## LiGeTaO5 [C2/c]
r2SCAN results
mean atomic volume: 12.5 A^3/atom
experiment: volume = 12.53 Å³/atom (293 K, diffraction)

## AlRhRuNb, (110)-oriented slab, approximately 8 Å thick, with Ga on the outermost Al sites
r2SCAN results
electronic density of states near the Fermi level (within about 0.2 eV): 0.552 states/eV per atom

## trigonal CoBaO2 [P3_121]
r2SCAN+U results
calculated density: 5.63 g/cm^3
decomposition energy (negative if stable): -2 meV/atom

## Ca6Cu16Al7 [Fm-3m]
r2SCAN results
calculated VBM–CBM gap: 0.00 eV

## cubic PtPdMgY [F-43m]
r2SCAN results
interband ε_2 at 3 eV: 4.8
interband ε_2 at 5 eV: 5.8

## CaF2-type iron disilicide, +1.5% biaxial strain in (111), no Poisson relaxation
MACE-MPA-0 (machine-learned potential) results
elastic strain energy: 5.772 meV/atom
mean biaxial stress (tension positive): 4.571 GPa

## monoclinic Y4SiSbTe2 [P2/m]
r2SCAN+rVV10 results
C11: 119 GPa
C12: 34.2 GPa
C13: 45.0 GPa
C22: 122 GPa
C23: 46.0 GPa
C33: 104 GPa

## trigonal ordered In0.75Al0.25As [P3m1]
HSE06 results
calculated minimum vertical band gap: 0.818 eV